With r2SCAN, we obtain for CuAg2BaTe3 (P21/m) a crystal density of 6.86 g/cm³, an energy relative to competing phases of 69 meV atom⁻¹ and a total DOS at the Fermi energy of 0.07 per eV per atom.

With PET-OMat-S+D3(BJ) (machine-learned potential), we obtain for MoWSSe3 (P3m1) (+3% equibiaxial strain in (0001), other strain components zero) a strain energy of 24.97 meV atom⁻¹ and an avg. in-plane stress (+ = tension) of 6.494 GPa.

With PBE, we obtain for the neutral sulfur vacancy (site 2 of 4) in ordered SnS1.25Se0.75 (Cm) (24 atoms per supercell, pure elements as reference) (remark: doubtful: it includes the strain energy of another functional's geometry) an E_f of 1.31 eV.

With r2SCAN+U, we obtain for Pd2MnF6 (P-31m) a crystal density of 5.31 g/cm³ and an energy relative to competing phases of 29 meV atom⁻¹.

With r2SCAN, we obtain for ThLa2 (P-3m1) an E_f of 0.02 eV per atom.

With r2SCAN, from the optical spectrum, we obtain for AlInPt (F-43m) a plasma frequency of the Drude term of 8.11 eV.

Calculations on a two-dimensional structure of VS2 (180°-twisted bilayer, S-on-V stacking) with LDA (remark: doubtful) yield an interlayer binding energy of the bilayer of 0.301 J m-2.

Calculations on beta-Sn3N4 with HSE06@PBE yield a calculated electronic band gap of 1.31 eV. In the lab, Sn3N4 (γ, spinel, Fd-3m) shows a band gap of 1.55 eV.

With r2SCAN, we obtain for WCa2SrO6 (Pc) a crystal density of 5.56 g/cm³, an energy relative to competing phases of 11 meV atom⁻¹ and a cohesion energy of 6.15 eV per atom.

With HSE06, we obtain for BeZnS2 (F-43m) a calculated E_g^dir of 3.71 eV.

Calculations on B2NAs (P-4m2) with revTPSS yield a calculated electronic band gap of 0.00 eV.

Calculations on ferroelectric TaLiO3 with LDA yield an average volume per atom of 10.2 Å3/atom. Experimentally, TaLiO3 (R3c) has a volume of 10.56 Å³/atom (diffraction).

With r2SCAN, we obtain for ThSrO3 (Pnma) a crystal density of 7.19 g/cm³, an energy relative to competing phases of 76 meV atom⁻¹ and a cohesion energy of 6.88 eV per atom. When it is measured, the density is 7.07 g/cm³ (orthorhombic perovskite, theoretical density).

With r2SCAN, we obtain for CuNiGa4S8 (C2) an average volume per atom of 20.2 Å3/atom.

With HSE06, we obtain for ordered Na0.5Li2.5As (R-3m) a calculated E_g^dir of 2.48 eV.

With r2SCAN, we obtain for GaAl3(AsO4)4 (I-4) a crystal density of 3.01 g/cm³, an energy relative to competing phases of 14 meV atom⁻¹ and a cohesion energy of 4.97 eV per atom.